We ran GW (G0W0 from HSE06) on GaAl3N4 [Amm2] and found that its calculated smallest direct gap is 5.036 eV. In experiments on Al0.75Ga0.25N (alloy, wurtzite, P63mc), the band gap is 5.25 eV (film, 300 K, deep-UV photoluminescence).

We ran r2SCAN on YGaGe [Cc] and found that its calculated band gap is 0.0 eV.

We ran DSH on gallium aluminum phosphide (Ga$_2$AlP$_3$) [I$\bar{4}$m2] and found that its calculated band gap is 2.3 eV.

We ran r2SCAN + SOC on Sr(AsF$_6$)$_2$ [I$\bar{4}$2d] and found that its r2SCAN gap with the coupling is 6.68 eV.

When strontium nickel cobalt oxide (SrNi$_5$Co$_2$O$_{14}$) [P$\bar{1}$] is calculated with r2SCAN+U, the mean surface energy of the equilibrium shape is 0.84 J/m², the share of the equilibrium shape on its main form of face is 55 %, the flatness of the equilibrium shape is 2.92, the elongation of the equilibrium shape is 1.03, the sphericity of the equilibrium shape is 0.73 and the formation energy of a 5 nm particle is -0.992 eV per atom.

We ran r2SCAN+U+rVV10 on magnesium manganese indium bromide (MgMnIn$_2$Br$_6$) [P$\bar{1}$] and found that its net magnetic moment is 0.0 μB/atom.

We ran r2SCAN+rVV10 with HSE06 band edges on F on Te's site in AgCuAl2Te4 [I-4] and found that its unpaired electrons (charge +1) is 0.00, its unpaired electrons (charge -1) is 0.00 and its unpaired electrons (charge -2) is 1.

We ran r2SCAN on tantalum niobium germanide (Ta$_2$NbGe$_6$) [C222] and found that its quadrupole coupling size (Nb) is 12.5 MHz and its highest NQR line (Nb) is 2.08 MHz.

When Sr2CdCu [R3m] is calculated with MACE-MPA-0 (machine-learned potential), the volume is 37 Å³/atom.

We ran r2SCAN on Ti$_8$GeSb$_2$ [C2/m] (remark: metallic, and in good metals electrons carry most of the heat) and found that its bulk over shear modulus is 2.06, its longitudinal sound speed is 5.66 km/s, its transverse sound speed is 3.07 km/s, its mean sound speed is 3.43 km/s, its Debye temperature is 394 K and its minimum lattice thermal conductivity is 0.98 W/(m K).

We ran r2SCAN on the Au-Sn compound AuSn$_5$ [Cmmm] and found that its calculated band gap with spin-orbit coupling is 0.00 eV.

We ran r2SCAN on the Sc-Fe-Ru compound Sc$_3$FeRu$_4$ [P4/mmm] and found that its electrons per atom (filled shells, Sc 3d) is 1.8, its band centre from the Fermi level (filled shells, Sc 3d) is -1.92 eV, its electrons per atom (filled shells, Fe 3d) is 6.4, its band centre from the Fermi level (filled shells, Fe 3d) is -3.50 eV, its electrons per atom (filled shells, Ru 4d) is 7.5 and its band centre from the Fermi level (filled shells, Ru 4d) is -1.92 eV.

When Hf2Ga3 on c-BN(001) is calculated with r2SCAN, the interface energy is 3.31 J/m².

When Mg2Au3Al2 [C2/m] is calculated with r2SCAN, the permittivity at 633 nm (ε1) is -13 and the permittivity at 633 nm (ε2) is 16.

We ran PBEsol on the Ru-Ni-Pt compound RuNiPt$_2$ [Fm$\bar{3}$m] and found that its formation energy is 0.3 eV/atom.

When Ca$_2$MgV$_2$O$_8$·2H$_2$O [P$\bar{1}$] is calculated with HSE06, the calculated band gap is 5.3 eV.

We ran r2SCAN on YCo$_2$AsN [Cmcm] (remark: metallic, and in good metals electrons carry most of the heat) and found that its bulk over shear modulus is 1.93, its longitudinal sound speed is 6.03 km/s, its transverse sound speed is 3.34 km/s, its mean sound speed is 3.72 km/s, its Debye temperature is 467 K and its minimum lattice thermal conductivity is 1.3 W/(m K).

We ran r2SCAN on the Rh-W-In compound Rh$_2$WIn [P4/mmm] and found that its colour CIELAB (L*) is 81, its colour CIELAB (a*) is 0.00, its colour CIELAB (b*) is 4 and its colour CIELAB (C*) is 4.

We ran r2SCAN+rVV10 on Ba$_2$SnGeTe$_5$ [Cmc2$_1$] and found that its states at the Fermi level per eV per atom of its element (Ba 5d) is 0.047, its states at the Fermi level per eV per atom of its element (Sn 5s) is 0.28, its states at the Fermi level per eV per atom of its element (Sn 5p) is 0.063, its states at the Fermi level per eV per atom of its element (Ge 4s) is 0.049, its states at the Fermi level per eV per atom of its element (Ge 4p) is 0.080 and its states at the Fermi level per eV per atom of its element (Te 5s) is 0.005.

When ScFeCo4 [F-43m] is calculated with r2SCAN (remark: metallic, and in good metals electrons carry most of the heat), the bulk over shear modulus is 3.54, the longitudinal sound speed is 5.57 km/s, the transverse sound speed is 2.52 km/s, the mean sound speed is 2.85 km/s, the Debye temperature is 364 K and the minimum lattice thermal conductivity is 1.1 W/(m K).

When scandium oxide (Sc$_{16}$O$_{15}$) [R$\bar{3}$m] is calculated with r2SCAN, the daylight through a 10 nm film is 60 %, the width of hyperbolic range is 0.00 eV and the mean interband ε2 from 800 to 2500 nm is 36.

When BaTe$_2$O$_6$ [Cmcm] is calculated with r2SCAN, the rms displacement along one axis at 298 K (Ba) is 0.122 Å, the rms displacement along one axis at 298 K (Te) is 0.070 Å and the rms displacement along one axis at 298 K (O) is 0.102 Å.

When Tl2PbTe2 [R-3m] (temperature: 300) is calculated with Boltzmann equation in PET-MAD, on a structure that the potential relaxed and DFT didn't, the mean width of the phonons, as a share of their frequency, at 300 K by the Boltzmann equation in a learned potential is 7.90 %.

When AgAlGeO4 [I-4] (+2.4% biaxial strain in the (001) plane) is calculated with r2SCAN, the volume is 15 Å³/atom.